DFT results

* PdCl2 (palladous chloride) (space group P21/c): PBE theoretical density 3.44 g/cm3, energy relative to competing phases 8 meV per atom, E_coh 2.72 eV per atom [measured: PdCl2 (phase not stated): cohesive energy 2.83 eV per atom (heats of formation); PdCl2 (rhombic, Pnnm): density 4 g/cm³]
* TaTiGe2Si2 (space group F222): PET-MAD-S 1.6 (machine-learned potential) cell volume per atom 15 A^3/atom
* CuI (copper monoiodide) (space group Cmcm): an optimally tuned hybrid (PBE-based, with a spin-orbit correction) theoretical band gap indirectness (E_dir − Eg) from the optimally tuned hybrid 0.00 eV
* berlinite-type boron orthophosphate: HSE06 theoretical min. direct gap 9.47 eV, theoretical density 3.01 g/cm3, energy relative to competing phases 38 meV per atom [measured: density 3.069 g/cm³ (high-pressure trigonal, quartz form, X-ray density)]
* PbCl2-type barium chlorobromide (space group Pnma): DD-r2SCANH with spin-orbit coupling lowest direct band-to-band transition energy minus band gap in DD-r2SCANH 0.00 eV
* Au2LaLi (space group Fm-3m): r2SCAN magnetization M 0.0 μB per atom
* hexagonal Fe3Ge: r2SCAN maximum atomic magnetic moment μ_max 2.67 μ_B, μ_0M_s 1.81 T, unsigned degree of spin polarisation at EF 25 %, E(lowest non-FM order) − E(FM) 66 meV per magnetic atom [measured: ordered moment 2 μB (hexagonal kagome, Mn3Sn type, for Fe), net moment 1.5 μB/atom (by magnetisation measurements)]
* rutile zinc(II) fluoride: GW (G0W0@PBE) theoretical E_gap 7.1 eV [measured: band gap 7.0 eV]